formula  space group  case  method  remark  result  observed
NbMnCo4  No. 216  -  r2SCAN  -  mean Bader basin volume (Nb) 13.8 Å³; mean Bader basin volume (Mn) 11.9 Å³; mean Bader basin volume (Co) 12.1 Å³  -
Pt2Se  No. 19  non-spin-polarized  r2SCAN+rVV10  -  volume 19 Å³ per atom  -
Ti2CoGa3  No. 194  -  r2SCAN  -  net magnetic moment 0.5 μB per atom  -
wurtzite-stannite Ag2ZnGeS4  -  hole transport  r2SCAN + SOC  The undoped crystal's own electrons and holes change the coefficient by 10 μV/K or more up to 10¹⁸ per cm³ at 900 K, and the second set's often at heavier doping and lower temperature too. Those values hang on the gap, and on giving electrons and holes the same relaxation time. r2SCAN usually makes a gap too narrow. HSE06 gives these bands a gap of 1.89 eV  Seebeck coefficient at 300 K (doping 1e+18 per cm³) 537 μV/K; Seebeck coefficient at 300 K (doping 1e+19 per cm³) 341 μV/K; Seebeck coefficient at 300 K (doping 1e+20 per cm³) 167 μV/K; Seebeck coefficient at 300 K (doping 1e+21 per cm³) 64 μV/K  -
Mg4Sn3S7  Imm2  at 2 GPa  AM05  -  theoretical smallest direct gap 0.670 eV  -
I4/mmm WSi2(101) on P-3m1 BaMg2Sb2(0001)  -  -  r2SCAN+rVV10 with HSE06 band edges  this method failed a lab check: a barrier's change between two metals on one substrate  electron barrier 0.34 eV; hole barrier 0.83 eV  -
Li2B3C3  No. 193  face: (0 0 1)  PBEsol  -  share of the equilibrium shape on {001} 45 %  -
Zr3Zn2Al3  No. 63  -  r2SCAN  -  colour CIELAB (L*) 74; colour CIELAB (a*) 2; colour CIELAB (b*) 5; colour CIELAB (C*) 5  -
CuAsSe  No. 62  -  HSE06  -  theoretical band gap 0.1 eV  -
V3F10  No. 51  -  r2SCAN+U  -  magnetisation 0.35 T; spin polarisation at Fermi level 100 %  -
m-HfO2  -  -  r2SCAN  -  shear modulus 103 GPa; Young's modulus 265 GPa  shear modulus = 109.2 GPa (powder, sonic resonance at room temperature), Young's modulus = 240 GPa (monoclinic, 298 K)
AgIr(SO4)2  No. 12  V_Ir  HSE06  -  transition level above valence band (-2/-3) 1.31 eV; transition level below conduction band (-2/-3) 2.31 eV  -
alpha-CF4  No. 15  -  optB86b-vdW  -  theoretical band gap 9.4 eV  -
La2Mn2O3Se2  No. 139  -  r2SCAN  -  energy above hull 0.0 meV/atom; cohesive energy 5.64 eV/atom; density 6.09 g/cm³  -
Co3(PO4)4  No. 14  -  r2SCAN+U  -  formation energy -1.7 eV per atom  -
Bi2Te3  No. 62  -  r2SCAN+rVV10  elastically unstable  density 7.58 g/cm³  Bi2Te3 (tetradymite, R-3m): density = 7.7 g/cm³
SrPdCuAsSb  No. 129  -  MACE-MPA-0 (machine-learned potential)  without LO-TO splitting  highest zone-center phonon frequency 161 cm⁻¹  -
SrLu2Se4  No. 227  -  HSEsol  -  theoretical band gap 3.2 eV  -
YZr2Pd9  No. 123  -  r2SCAN  -  bulk modulus 168 GPa  -
In3Ga5P5As3  No. 25  -  DD-r2SCANH  -  theoretical widest gap near the Fermi level 1.444 eV; theoretical gap between filled and empty levels 1.444 eV  -
Nd3TaN4(20-1) surface  No. 15  -  r2SCAN  on (20−1), N next to Nd, H to N and Nd  barrier to splitting adsorbed NH3 in r2SCAN 0.34 eV; transition-state energy for splitting NH3 in r2SCAN -0.35 eV  -
RuSi2  No. 64  -  r2SCAN  -  rms displacement at 298 K (Ru, a) 0.050 Å; rms displacement at 298 K (Ru, b) 0.049 Å; rms displacement at 298 K (Ru, c) 0.048 Å; rms displacement at 298 K (Si, a) 0.061 Å; rms displacement at 298 K (Si, b) 0.060 Å; rms displacement at 298 K (Si, c) 0.061 Å  -
CdPuF6  No. 225  -  r2SCAN  -  energy above hull 103 meV/atom; cohesive energy 4.47 eV/atom; density 4.70 g/cm³; formation energy with spin-orbit coupling -3.282 eV/atom  -
CaPd3B  Cmcm  -  r2SCAN  -  volume 16 Å³ per atom  -